Crystal & Symmetry & Case & Theory & Result & lab value \\
\hline
pyrite-type AuSb2 & - & - & r2SCAN & average vacancy-set energy 1.01 eV & - \\
WCs2Cl4F2 & No. 12 & - & r2SCAN+U+rVV10 & electron effective mass m* 29.00 m_e & - \\
GaCr2V2Se8 & Imm2 & - & r2SCAN & size of the Cr NMR quadrupolar coupling CQ 4.36 MHz; highest nuclear quadrupole resonance frequency of chromium 2.26 MHz; main component Vzz of the EFG tensor at V 1.16 ×10²¹ V/m²; ηQ(V) 0.27; size of the V NMR quadrupolar coupling CQ 1.46 MHz; highest nuclear quadrupole resonance frequency of vanadium 0.311 MHz & - \\
AlScBa2Se5 & No. 36 & - & r2SCAN+rVV10 & heat capacity per unit mass at constant volume and 298 K 0.287 J g⁻¹ K⁻¹ & - \\
Al3RuY2 & No. 166 & - & r2SCAN & ρ × λ (worst axis) 14.0 ×10⁻¹⁶ Ω m² & - \\
Sc3YO6 & No. 11 & yttrium-on-scandium antisite (YSc), crystallographic site 2e at (0.68, 0.25, 0.01), synthesis conditions most favoring the defect & r2SCAN with HSE06 band edges & energy of defect formation with the Fermi level at the gap centre 0.15 eV & - \\
ordered Ga0.2Al0.8Sb & No. 160 & - & PBEsol & transverse sound velocity vt of the polycrystalline aggregate 2.560 km/s; Debye temperature from elastic constants 275.8 K & - \\
Sc2YSe4 & No. 63 & - & r2SCAN & main component Vzz of the EFG tensor at Y 7.83 ×10²¹ V/m²; ηQ(Y) 0.81; main component Vzz of the EFG tensor at Sc 0.49 ×10²¹ V/m²; ηQ(Sc) 0.52; size of the Sc NMR quadrupolar coupling CQ 2.62 MHz; highest nuclear quadrupole resonance frequency of scandium 0.546 MHz & - \\
GaPbAg2La4 & No. 166 & uniaxial strain ∥ [11-20]: +2.4% & PBEsol & N(E) within ~0.2 eV of EF 0.968 states/eV per atom; strain energy Es 1.645 meV atom⁻¹; tension-positive uniaxial stress 0.819 GPa & - \\
Al2GeSe4 & No. 66 & - & r2SCAN & calculated aV (lowest direct gap) -2.37 eV; bulk modulus of elasticity 39.6 GPa & - \\
ZnBa2P2 & No. 72 & 300 K & r2SCAN+rVV10 & lattice thermal conductivity 2.2 W/(m K); lattice thermal conductivity without isotope scattering 2.2 W/(m K); lattice thermal conductivity of a polycrystal with 100 nm grains 1.5 W/(m K); lattice heat diffusivity 1.6 mm²/s; CV/V 1.40 MJ/(m³ K); heat-capacity-weighted anharmonic phonon linewidth as a percentage of frequency 2.6 & - \\
LaTlBr & No. 164 & - & r2SCAN+rVV10 & electron effective mass in the ab plane 0.69 m_e; electron effective mass along c 0.82 m_e & - \\
BaPt2P3 & P21/c & - & r2SCAN & static dielectric constant κ 29 & - \\
ordered Mg0.5Zn0.5O & No. 115 & (001) plane strained biaxially by -4.5% & HSE06 & calculated Eg 3.4 eV & Mg0.5Zn0.5O (alloy): band gap 4.5 eV (film, metastable solid solution) \\
Cs4Sn3PbSb4 & P3m1 & - & PBEsol & volume per atom 40 Å³/atom & - \\
MoTe2 & No. 187 & niobium dopant on a molybdenum site (NbMo), 2h site at (1/3, 2/3, 0.32) & r2SCAN+rVV10 with HSE06 band edges & number of unpaired electrons (q = 0) 1; number of unpaired electrons (q = -1) 0.00 & - \\
Rh3Ba4C5 & No. 12 & - & r2SCAN & dip position in the reflection spectrum 720 nm; reflectance at the local minimum of the reflection spectrum 29 % & - \\
A15 IrNb3 & - & - & LAK & calculated Eg 0.0 eV & band gap 0 eV (a metal, no gap) \\
GaZnPS & No. 160 & - & r2SCAN & vibrational free energy at 50 K 43 meV atom⁻¹; vibrational free energy at 100 K 40 meV atom⁻¹; vibrational free energy at 200 K 26 meV atom⁻¹; vibrational free energy at 298 K 2 meV atom⁻¹; vibrational free energy at 600 K -113 meV atom⁻¹; vibrational free energy at 1000 K -322 meV atom⁻¹ & - \\
La2Ni2Ga & C2/c & (010) surface, 11.0 Å film & HSE06 & E_vac − EF 3.0 eV & - \\
epsilon-In2S3 & - & manganese dopant on an indium site (MnIn) & r2SCAN with HSE06 band edges & zero-phonon line for hole capture in charge state 0 0.86 eV & - \\
Pd4NbMg3 & No. 123 & - & r2SCAN & unscreened Drude plasma frequency ħω_p 5.30 eV; unscreened plasma energy (minimum over polarisation directions) 5.10 eV; ħω of the lowest plasmon 9.57 eV; −Re(ε)/Im(ε) at a wavelength of 633 nm 0.47; solar absorptance αs (opaque) 32 %; VLT (10 nm film) 27 % & - \\
orthorhombic RuZrP & - & - & r2SCAN & percent a-axis strain at 1% volumetric strain 0.36; percentage b-axis strain at 1% volumetric strain 0.33; Δc/c (%) per 1% ΔV/V 0.31 & - \\
Ru2WNbTa2 & No. 65 & - & PBEsol & N(E) within ~0.2 eV of EF 0.712 states/eV per atom & - \\